Compound, Space group, Case, Theory, Result, measured
C15 NdIr2, -, -, BEEF-vdW, ΔEf -0.71 eV atom⁻¹, "formation enthalpy = -0.7006 eV/atom (powder, direct synthesis calorimetry)"
RuPtAl2, P4/mmm, -, LAK, reflectance R at λ = 589 nm 46.23 %; refractive index at 589 nm 3.234; optical extinction coefficient at a wavelength of 589 nm 2.477; refractive index at 193 nm 2.263; optical extinction coefficient at a wavelength of 193 nm 1.499, -
KV(SO4)2(1 0 0), C2/m, "O termination above O, from the bulk band edges", DFT-HSE06, surface ionization potential (IP) 8.35 eV, -
Sr4BiSbO, I4mm, -, r2SCAN and r2SCAN+rVV10, largest linear electro-optic coefficient 2.03 pm/V; maximum electro-optic figure of merit n³r 44.0 pm/V; maximum electro-optic figure of merit n³r/ε (ε along the field) 2.47 pm/V, -